r2SCAN gives Fe₄Co₃ [Cm, no. 8] a net magnetic moment of 2.38 μB per atom.
HSE06+SOC gives electrons in Ag2HgSnTeS3 [Cm] a highest power factor over relaxation time (with a coefficient of at least 100 microvolt per K, 900 K) of 6.7 ×10¹⁰ W/(m K² s).
PBEsol gives a (110) slab of Sr₃Cu₂In₄ [C2/m, no. 12] (12.9 Å slab) (remark: doubtful: the cells may differ in a second way, such as a distortion that only some of them made, so their differences needn't come from the stated change) a work function of 3.36 eV.
r²SCAN with HSE06 band edges predicts that the Yb₃Ge₅–GaN (0001) interface (remark: this method failed its lab check) has an electron barrier of 1.92 eV and a hole barrier of 1.23 eV.
r2SCAN predicts that O vacancy diffusion in bixbyite In₂O₃ (doubly positive) (remark: not checked against measurements) has a migration barrier (one hop, over the third shortest distance, 2.96 Å) of 0.52 eV.
r²SCAN+rVV10 predicts that Cs₃Ce₂AcTe₆ [C2/m, no. 12] has a field gradient Vzz (Ac) of 7.22 ×10²¹ V/m² and a field gradient's asymmetry (Ac) of 0.06.
r²SCAN, against HSE06's band edges gives interstitial Ni in Sc2Mo3O12 [Pbcn] a defect's acceptor level, above the valence-band top of 4.84 eV and a defect's deepest level, from the nearer band edge of 2.09 eV.
r2SCAN gives Ga₄NP₂As [Cm, no. 8] (uniaxially strained by -3% along [001]) a longest distance from N to its first shell of neighbours of 2.136 Å and a mean transverse strain of 0.735 %.
r2SCAN gives ordered Mg₀.₇₅Cd₀.₂₅O [Pmn2₁, no. 31] an electron Frohlich coupling of 1.23, an electron polaron binding of 93 meV, an electron polaron mass of 0.43 m_e, a hole Frohlich coupling of 3.79, a hole polaron binding of 301 meV and a mean longitudinal polar phonon of 74 meV.
r2SCAN predicts that GeRuSiO₆ [P2₁, no. 4] has a net magnetic moment of 0.00 μB per atom.
r²SCAN+rVV10 predicts that La₄NiSe₃ [P2/c, no. 13] has a plasma frequency of 1.48 eV, a rms Fermi velocity of 2.17 ×10⁵ m/s, a resistivity times mean free path of 52.4 ×10⁻¹⁶ Ω m², a lowest plasma frequency of 1.45 eV, a highest plasma frequency of 1.52 eV and a resistivity times mean free path along best axis of 49.9 ×10⁻¹⁶ Ω m².
r2SCAN gives the (100) surface of Ca2SnO4 [Pbam] (8.6 Å film) a computed band gap of 2.12 eV. Experimentally, bulk Ca2SnO4 (Pbam) has a band gap of 5.05 eV.
r²SCAN+U+rVV10 predicts that RbVBrCl₄ [C2/m, no. 12] has a computed band gap of 1.15 eV.
an estimate of Ce³⁺'s light (PBEsol ΔSCF and a learned potential's force constants) predicts that Li₃SrAlO₄ [P1̄, no. 2] has an estimated Stokes shift of Ce³⁺ of 0.21 eV and an estimated width of each of Ce³⁺'s two emission bands at 300 K of 182 meV.
HSE06 predicts that Pdᵢ⁰ in Pd₃AuSn₂Sb₆ [R3̄, no. 148] (24 atoms per supercell) has a density of states within about 0.4 eV of the Fermi level of 0.345 states/eV per atom.
r²SCAN+rVV10 gives Ca₂GeBr₆ [P3̄1m, no. 162] a highest phonon frequency of 253 cm-1, a highest longitudinal phonon frequency at gamma of 245 cm-1, a mean phonon frequency of 116 cm-1, a Debye temperature of the mean phonon frequency of 222 K, a widest phonon gap of 20 cm-1 and a zero point energy of 21.6 meV/atom.